Within r2SCAN+SOC, La9In3C2 (P-3m1) is found to have a density of states within about 0.4 eV of the Fermi energy of 0.756 states/eV per atom.

orthorhombic CrRu₂ (Pnma) was studied in r2SCAN+rVV10, where its density of states within about 0.4 eV of the Fermi energy equals 0.824 states/eV per atom.

Within LDA, CoPd2IrGe8 (C2) (at 3 GPa) is found to have a density of states within about 0.4 eV of the Fermi energy of 0.298 states/eV per atom.

A neutral Ir-on-La antisite in LaIrCoP2 (I-4m2) (25-atom cell) was studied in vdW-DF, where its density of states within about 0.4 eV of the Fermi energy equals 0.623 states/eV per atom.

Within HISS, WCo4Pt (F-43m) is found to have a density of states within about 0.4 eV of the Fermi energy of 0.479 states/eV per atom, a spin polarization near EF of -31.95 % and a maximum local spin moment of 1.992 μB.

The Pb_Al defect (site 2 of 4) in orthorhombic TiWPt₂Al₄ (Pmm2) (1 in 16) was studied in PBEsol, where its density of states within about 0.4 eV of the Fermi energy equals 0.568 states/eV per atom.

orthorhombic Fe₆Al₃VSi₂ (Cmmm) was studied in SCAN+rVV10, where its density of states within about 0.4 eV of the Fermi energy equals 0.676 states/eV per atom.

tetragonal Ca₄Cu₈SnGeAs₆ (I4̄2m) was studied in PBEsol, where its density of states within about 0.4 eV of the Fermi energy equals 0.269 states/eV per atom.

Within HSE06, trigonal Ga₂Al₄N₅P (P3m1) is found to have a density of states within about 0.4 eV of the Fermi energy of 0.029 states/eV per atom.

Within LAK, B27 TiSi is found to have a density of states within about 0.4 eV of the Fermi energy of 0.354 states/eV per atom.

tetragonal CuSO₄ (P4̄2c) was studied in r²SCAN, where its density of states within about 0.4 eV of the Fermi energy equals 0.250 states/eV per atom, its spin polarization near EF equals -77.01 % and its maximum local spin moment equals 0.685 μB. When CuSO4 (Pnma) is measured, the ordered moment is 1 μB (for Cu, roughly, by neutron diffraction).

monoclinic Nb₄VCrC₂N₄ (Cm) (+3% biaxial strain in the (100) plane, other dimensions held) was studied in optB88-vdW, where its density of states within about 0.4 eV of the Fermi energy equals 0.433 states/eV per atom.

The Si_B defect (next to 3 As and 1 P) in trigonal In₃B₃P₅As (P3m1) (1 in 9) was studied in LDA, where its density of states within about 0.4 eV of the Fermi energy equals 0.125 states/eV per atom.

Within r2SCAN+rVV10, trigonal Zr₂Pt₂Se₇Te (P3m1) (+1.5% uniaxial strain along [1-100]) is found to have a density of states within about 0.4 eV of the Fermi energy of 0.215 states/eV per atom.

Cu2Sb-type MnAlGe (P4/nmm) was studied in r²SCAN, where its density of states within about 0.4 eV of the Fermi energy equals 0.346 states/eV per atom, its spin polarization near EF equals 31.96 % and its maximum local spin moment equals 2.626 μB. As measured, MnAlGe (P4/nmm) has an ordered moment of 1.4 μB (powder, for Mn, neutron diffraction).

BaCaAg4Ge4 (P4/nmm) (2 + 2 superlattice) was studied in MGGAC (remark: doubtful: the k-mesh, or the interpolation on it, may be too coarse), where its density of states within about 0.4 eV of the Fermi energy equals 0.319 states/eV per atom.